First-principles data

1. tetragonal MoV5W2 (I4/mmm, no. 139): r2SCAN average volume per atom 14 Å^3/atom
2. monoclinic F7La5O4 (C2, no. 5): r2SCAN average volume per atom 15 Å^3/atom
3. fluorite-type platinum dialuminide (Fm-3m, no. 225), -1.2% uniaxial strain along [111]: SevenNet-l3i5 (machine-learned potential) average volume per atom 17 Å^3/atom; vs observed: unstrained PtAl2 (Fm-3m): volume = 17.20 Å³/atom (diffraction)
4. trigonal MnO8Si2Sr3 (P-3m1, no. 164): r2SCAN+U average volume per atom 13 Å^3/atom
5. orthorhombic CoO4ScV (Imma, no. 74): r2SCAN+U average volume per atom 11 Å^3/atom
6. orthorhombic Al5Ru3 (Pmm2, no. 25): LDA average volume per atom 14 Å^3/atom
7. monoclinic Fe5Li6O12 (C2, no. 5): r2SCAN+U average volume per atom 9 Å^3/atom
8. orthorhombic CaGe2Sc (Amm2, no. 38): r2SCAN average volume per atom 22 Å^3/atom
9. trigonal Mo2S2SeTe (P3m1, no. 156): LDA average volume per atom 19 Å^3/atom
10. tetragonal Cu4IrPt5 (P4/mmm, no. 123): HSE06 average volume per atom 14 Å^3/atom
11. tetragonal CuNiRu (I4mm, no. 107): TM average volume per atom 12 Å^3/atom
12. orthorhombic chromium monoselenide (CrSe) (Cmcm, no. 63): PET-OMat-S (machine-learned potential) average volume per atom 20 Å^3/atom; vs observed: CrSe (P63/mmc): volume = 17.69 Å³/atom (diffraction)
13. BiNbReO6 (P21/c): HSE06 average volume per atom 12 Å^3/atom
14. triclinic O20PaTh9 (P-1, no. 2): r2SCAN average volume per atom 15 Å^3/atom
15. tetragonal Cd4MgO5 (I4/m, no. 87), +2% uniaxial strain along [100]: MACE-MPA-0 (machine-learned potential) average volume per atom 13 Å^3/atom
16. orthorhombic CdCo2F8Sr (Cmmm, no. 65): r2SCAN+U average volume per atom 14 Å^3/atom
17. tetragonal GeNiPt (P4/nmm, no. 129): r2SCAN+rVV10 average volume per atom 13 Å^3/atom
18. monoclinic GeO8P2Pb (C2/c, no. 15): r2SCAN average volume per atom 13 Å^3/atom
19. orthorhombic As2O5PtSr (Cmc21, no. 36): r2SCAN average volume per atom 16 Å^3/atom
20. tetragonal CuPtZr4 (I422, no. 97): r2SCAN+rVV10 average volume per atom 19 Å^3/atom
21. Cd15ReO8Te8 (C2): r2SCANh average volume per atom 24 Å^3/atom
22. trigonal CTiZr (P3m1, no. 156): LDA average volume per atom 15 Å^3/atom
23. orthorhombic As10Cs10Mg7Zn3 (C222, no. 21): r2SCAN+rVV10 average volume per atom 29 Å^3/atom
24. orthorhombic Cr5FeV6 (Immm, no. 71): r2SCAN average volume per atom 13 Å^3/atom
25. monoclinic Li2PaS6Ti2 (C2/m, no. 12): r2SCAN average volume per atom 19 Å^3/atom
26. monoclinic BaKS4V (P21/m, no. 11): r2SCAN+rVV10 average volume per atom 27 Å^3/atom
27. hexagonal Gd2O3 (P-3m1): MACE-MPA-0 (machine-learned potential) average volume per atom 14 Å^3/atom; vs observed: Gd2O3 (Ia-3): volume = 15.70 Å³/atom (diffraction)
28. cubic C4CrNb3 (Pm-3m, no. 221), -2% biaxial strain in the (001) plane: r2SCAN average volume per atom 11 Å^3/atom
29. triclinic S2Se2SnTi (P1, no. 1): r2SCAN+D3(BJ) average volume per atom 23 Å^3/atom
30. hexagonal Ca2Ga3Pd (P63/mmc, no. 194): r2SCAN average volume per atom 19 Å^3/atom
31. tetragonal Co9Ga2Zn (P4/mmm, no. 123), at 8 GPa: GAM average volume per atom 11 Å^3/atom
32. orthorhombic GeNiPt2 (Fmmm, no. 69): r2SCAN average volume per atom 14 Å^3/atom